Q: What does r²SCAN+rVV10 give for InSc3S6 (#141)?
A: The net magnetic moment μ is 0.00 μ_B/atom.

Q: What does DFT-PBEsol give for W2Ca2N5 (001) (#12) (22.8 Å film)?
A: The E_vac − E_F is 3.05 eV.

Q: What does r²SCAN+rVV10 give for ScY2LaTe4 (#10)?
A: The lanthanum 5d occupation number per atom is 2.4, the lanthanum 4f occupation number per atom is 0.2, the E_F-referenced center of mass of the occupied La 4f partial DOS is -2.04 eV, the yttrium 4d occupation number per atom is 2.2, the scandium 3d occupation number per atom is 2.0 and the E_F-referenced center of mass of the occupied Sc 3d partial DOS is -2.39 eV.

Task: estimate the r²SCAN+rVV10 result for SnBi3Sb6 (P1).
Answer: net magnetic moment μ 0.00 μ_B/atom

Q: What does DFT-r2SCAN give for GaAu6Mn (#12)?
A: The Mn local moment is 4.33 Bohr magnetons.

Q: What does r²SCAN+U give for IrCoBiO6 (#102) (at 600 K)?
A: The cubic anharmonicity of the forces at classical thermal amplitudes as a percentage of the harmonic term is 20, the four-phonon percentage of the total scattering rate of heat-carrying phonons is 9 and the percent of lattice heat conduction due to interband phonon tunneling is 7.

Q: What does DFT-HSE06 give for VCaF6 (#2)?
A: The maximum magnitude of the atomic-sphere moment μ(V) is 0.78 Bohr magnetons.

Q: What does DFT-r2SCAN give for La2Cu2AsO2Se (P4mm)?
A: The interband part of Im ε(ω) at a photon energy of 0.5 eV is 14, the interband part of Im ε(ω) at a photon energy of 0.75 eV is 7.5, the interband part of Im ε(ω) at a photon energy of 1 eV is 2.1, the interband part of Im ε(ω) at a photon energy of 1.25 eV is 2.5, the interband part of Im ε(ω) at a photon energy of 1.5 eV is 1.6 and the interband part of Im ε(ω) at a photon energy of 2 eV is 0.94.

Task: estimate the DFT-r2SCAN result for NbVFe2 (P4/mmm).
Answer: L* value 78, CIE a* 2, b* 1 and CIELAB chroma 3

Q: What does DFT (LDA) give for Zr3N4 (#12)?
A: The V/N is 13.0 A^3/atom.
As measured, Zr3N4 (I-43d) has a volume of 10.94 Å³/atom (diffraction).

Q: What does HSE12s give for GePb5C2 (R3m)?
A: The calculated VBM–CBM gap is 0.00 eV.

Q: What does DFT-r2SCAN give for Ba4Y2Fe2O11 (Pmc21)?
A: The bulk modulus is 102 GPa.